Formula & Space group & Case & Method & Volume [Å³ per atom] & experiment \\
\hline
BaPd$_{2}$Ga & R$\bar{3}$m, rhombohedral & - & PBEsol & 22.8 & - \\
BaScPt2Zn & I-4m2 & - & HISS & 22.5 & - \\
La6LuScO2 & Fm-3m & -0.5% biaxial strain in the (001) plane & HSE06 & 27.2 & - \\
CaPdSn4 & Cmmm & - & r2SCAN & 25.7 & - \\
Sc$_{2}$WB$_{6}$ & R$\bar{3}$m, rhombohedral & - & r2SCAN & 9.3 & - \\
TaPt$_{2}$ & Cmcm, orthorhombic & +1.5% uniaxial strain along [100] & optB88-vdW & 16.5 & unstrained TaPt2 (Cmcm): volume = 15.90 Å³/atom (diffraction) \\
Ce2Tc2Ge2C & C2/m & - & r2SCAN & 19.0 & - \\
La$_{15}$YIn$_{4}$ & P4/mmm, tetragonal & - & r2SCAN & 33.6 & - \\
Li2CeSe2S & Cmmm & - & r2SCAN & 23.9 & - \\
TiSi & P4/mmm & - & PET-OMAD-S (machine-learned potential) & 14.0 & - \\
AlB$_{4}$P$_{3}$Sb$_{2}$ & R3m, rhombohedral & - & rev-vdW-DF2 & 16.1 & - \\
ZrV$_{2}$S$_{5}$ & C2/m, monoclinic & - & r2SCAN+rVV10 & 17.9 & - \\
YbCuGe & P63/mmc & - & r2SCAN & 19.1 & YbCuGe (P63mc): volume = 18.04 Å³/atom (diffraction) \\
Sb4O5F2 & P21/c & - & r2SCAN+D4 & 18.0 & - \\
CaCuO2 & Cmmm & -3% biaxial strain in the (010) plane & HISS & 11.0 & - \\
NbMo$_{2}$ & Fd$\bar{3}$m, cubic & - & HSE06 & 16.9 & - \\